cubic AlRuCoFe (#216) by r2SCAN => shortest Co–Al distance 2.53 angstrom, shortest Fe–Co distance 2.53 angstrom, shortest Fe–Ru distance 2.53 angstrom
tetragonal TaLuO4 (#88) by r2SCAN (remark: elastically unstable) => elastic modulus c16 72.0 GPa
NiNb2O6 (P-421m) by MACE-MPA-0 (machine-learned potential) (remark: without LO-TO splitting) => maximum zone-center phonon frequency (no LO-TO splitting) 827 cm-1 [measured: NiNb2O6 (columbite, orthorhombic, Pbcn): highest zone-centre phonon 882 cm⁻¹ (powder, 300 K, micro-Raman)]
hexagonal Rh6ScSiP3 (#174) by r2SCAN => E_f -0.99 eV/atom
orthorhombic Nb2Ba5O10 (#36) by r²SCAN + SOC => SOC-corrected r2SCAN band gap 3.19 eV
RhPTe (Pbca), at 600 K by r2SCAN => phonon frequency at 50% of cumulative κ_lat (grain size 100 nm) 86 cm-1, phonon frequency at 90% of cumulative κ_lat (grain size 100 nm) 136 cm-1
CaCuSi4O10 (P4/ncc) by r²SCAN shifted to the HSE06 gap => direct optical absorption onset E_onset at 1 μm⁻¹ 5.36 eV, theoretical absorption edge offset above E_g 0.67 eV, direct optical absorption onset E_onset at 10 μm⁻¹ 6.38 eV, direct optical absorption coefficient α at λ = 589 nm 0.00 per μm, theoretical maximum power conversion efficiency of a 0.5 μm thick solar cell from direct absorption 0.0 %
orthorhombic Ni2TaZr3 (#42) by r2SCAN => bulk modulus B_0 146 GPa